Cs₂SnTe₄ (space group Pnma) was studied in r²SCAN+rVV10, where its calculated least direct gap equals 0.91 eV and its calculated band gap with spin-orbit coupling equals 0.80 eV.
Within r²SCAN+rVV10, La₅Ga₄SnSb₁₀ (space group P1) is found to have a states at the Fermi level per eV per atom of its element (Sb 5s) of 0.021 and a states at the Fermi level per eV per atom of its element (Sb 5p) of 0.16.
Within r²SCAN+D3(BJ), C₁₆H₁₁N₃ (space group P1̄) (under an applied pressure of 3 GPa) is found to have a volume of 8.2 Å³ per atom. Experimentally, C16H11N3 (P-1) at ambient pressure has a volume of 9.89 Å³/atom (293 K, diffraction).
Within r2SCAN, BaSrV4N8 (space group P-31m) is found to have a static dielectric constant of 18.1.
MgSi₂B₁₂ (space group Pbam) was studied in HSEsol, where its volume equals 9.3 Å³ per atom. Experimentally, MgSi2B12 (Pnma) has a volume of 9.35 Å³/atom (diffraction).
La₂RhGa₃ (space group Cm) was studied in r2SCAN, where its elastic constant (C46) equals 12.3 GPa.
Within r2SCAN, Sc₅InGa₆ (space group Immm) is found to have a mean Bader basin volume (Sc) of 12.3 Å³, a mean Bader basin volume (In) of 22.5 Å³ and a mean Bader basin volume (Ga) of 23.8 Å³.
The point defect In_Al in amorphous Al₁₈.₁₈O₆₃.₆₄Zr₁₈.₁₈ was studied in HSE06 (remark: this method failed its lab check; a learned potential made the glass; the carrier often lies away from the defect), where its standard deviation over sites of the transition level above valence band (+1/0) equals 0.19 eV.